Reported measurements

Mn2TeO6 (trirutile, P42/mnm, Z = 2, powder, X-ray diffraction) by measurement -> unit cell volume 193.5 Å³
NaAlSiO4 (P213, 28 atoms per cell, diffraction) by measurement -> unit cell volume 400.3 Å³
Sc (α, hcp, P63/mmc, 2 atoms per cell) by measurement -> unit cell volume 50 Å³
USi3 (L12 type, Pm-3m, Z = 1) by measurement -> unit cell volume 65.65 Å³
C2H5O2N (P32, Z = 3, 173 K, diffraction) by measurement -> unit cell volume 233.6 Å³
TiO2 (I41/amd, 12 atoms per cell, diffraction) by measurement -> unit cell volume 134.1 Å³
Tl2CdGeSe4 (tetragonal, I-42m, 16 atoms per cell) by measurement -> unit cell volume 431.9 Å³
Au3Dy3Sb4 (Au3Y3Sb4 type, I-43d, Z = 4) by measurement -> unit cell volume 944.4 Å³
K2PdCl4 (P4/mmm, Z = 1, X-ray diffraction) by measurement -> unit cell volume 205.8 Å³
VCo3 (Pm-3m, 4 atoms per cell, polycrystal, X-ray diffraction) by measurement -> unit cell volume 45.19 Å³
Gd2C3 (Pu2C3 type, I-43d, 40 atoms per cell) by measurement -> unit cell volume 580.2 Å³
B10H11C3 (Pnn2, Z = 4, 173 K, diffraction) by measurement -> unit cell volume 926.3 Å³
TiS2 (P-3m1, Z = 1) by measurement -> unit cell volume 57.42 Å³
Sc2FeRu4RhB2 (P4/mbm, Z = 2, 298 K) by measurement -> unit cell volume 261.7 Å³
USi2Rh2 (I4/mmm, Z = 2, diffraction) by measurement -> unit cell volume 161 Å³
C14H8ClNO2 (P212121, Z = 4, 294 K, diffraction) by measurement -> unit cell volume 1143 Å³
EuCd2P2 (P-3m1, Z = 1, powder X-ray diffraction) by measurement -> unit cell volume 116.2 Å³
P (orthorhombic black phosphorus, Cmce, 8 atoms per cell) by measurement -> unit cell volume 151.7 Å³
Sr2MoO4 (K2MgF4 type, I4/mmm, 14 atoms per cell) by measurement -> unit cell volume 197.3 Å³
La5Bi3Br (P63/mcm, 18 atoms per cell, diffraction) by measurement -> unit cell volume 558.5 Å³
SnWO4 (P213, Z = 4) by measurement -> unit cell volume 388.8 Å³
Ni2MnGa (cubic L2_1 Heusler austenite, Fm-3m, Z = 4, powder, neutron diffraction) by measurement -> unit cell volume 197.6 Å³
Gd4RuMg (F-43m, Z = 16, powder X-ray diffraction) by measurement -> unit cell volume 2636 Å³
ZrTe2Cl12 (R-3c, hexagonal axes, 270 atoms per cell, diffraction) by measurement -> unit cell volume 7866 Å³
PdHg (P4/mmm, 2 atoms per cell, 296 K, powder XRD) by measurement -> unit cell volume 33.87 Å³
Co2MnSi (Fm-3m, 16 atoms per cell, bulk) by measurement -> unit cell volume 180.7 Å³
Cs3Er2Br9 (R-3c, hexagonal axes, 84 atoms per cell, diffraction) by measurement -> unit cell volume 2983 Å³
Ce3Al (hexagonal, P63/mmc, Z = 2) by measurement -> unit cell volume 233.9 Å³
NaTaO3 (Pnma, Z = 4, diffraction) by measurement -> unit cell volume 234.8 Å³
UNiGe (Pnma, Z = 4, polycrystal, X-ray diffraction) by measurement -> unit cell volume 213.3 Å³
ZnPo (F-43m, 8 atoms per cell) by measurement -> unit cell volume 247.7 Å³
Mg2La (Cu2Mg type, Fd-3m, 24 atoms per cell) by measurement -> unit cell volume 681.6 Å³